Laboratory data

Researchers measured C9H10Cl3NSi (P-1, 48 atoms per cell, 273 K, diffraction) and found that its volume of the unit cell is 623 Å³.
Researchers measured LaCo12B6 (SrNi12B6 type, R-3m, hexagonal axes, 57 atoms per cell, 298 K) and found that its volume of the unit cell is 591.3 Å³.
Researchers measured FeSb2O4 (schafarzikite, P42/mbc, 28 atoms per cell) and found that its volume of the unit cell is 439.6 Å³.
When C2H6O4S (Fdd2, Z = 8, 220 K, diffraction) is measured, the volume of the unit cell is 1113 Å³.
Researchers measured ThP (rock-salt, Fm-3m, Z = 4) and found that its volume of the unit cell is 197.1 Å³.
Researchers measured Np(BH4)4 (P42/nmc, Z = 2, single crystal, 130 K, single-crystal X-ray diffraction) and found that its volume of the unit cell is 440.8 Å³.
When Na2Ti2Si2O9 (Pbcn, Z = 4, diffraction) is measured, the volume of the unit cell is 662.1 Å³.
Researchers measured Hf5Si4 (Zr5Si4 type, P41212, Z = 4) and found that its volume of the unit cell is 635.7 Å³.